formula	space group	system	measured	functional	remark	highest zone-center phonon [cm-1]
MgIr2O6	P4_2/mnm	-	-	PBEsol	without LO-TO splitting	746
KAsO3	R-3	-	-	PET-OMat-S (machine-learned potential)	without LO-TO splitting	695
MgHgS2	Pmn21	on the lattice of MgHgSe2	-	r2SCAN	without LO-TO splitting	320
C12H16MgO8	P2_1/c	-	-	r2SCAN+rVV10	without LO-TO splitting	3363
Zn4Se3S	P-43m	-	-	r2SCAN	without LO-TO splitting	284
MnCrGeO6	P4_2nm	-	-	r2SCAN+U	without LO-TO splitting	809
NiIn2SnO6	R3	-	-	r2SCAN+U	without LO-TO splitting	634
TaVGa2	Amm2	+1.6% (001) biaxial strain, out-of-plane dimension fixed	-	HSE06	without LO-TO splitting	296
Fr2CsCuF6	Fm-3m	keeping the Fr2CsAgF6 lattice	-	r2SCAN	without LO-TO splitting	462
Sc2WO6	P321	-	-	r2SCAN	without LO-TO splitting	850
Mg6AuAg	I4/mmm	-	-	HSE06	without LO-TO splitting	251
CIN	R3m	at p = 4 GPa	CIN (R3m) at ambient pressure: highest zone-centre phonon 2172 cm⁻¹ (78 K, Raman)	LDA	without LO-TO splitting	2200
KCuH2	C2/m	-	-	PBEsol	without LO-TO splitting	1386
YAl3N4	I-42m	keeping the YGa3N4 lattice	-	PBEsol	without LO-TO splitting	618
Cd5ZnS2Se4	P31m	-	-	MACE-MPA-0 (machine-learned potential)	without LO-TO splitting	252
FePtNiSi3	Pmm2	-	-	PBEsol	without LO-TO splitting	381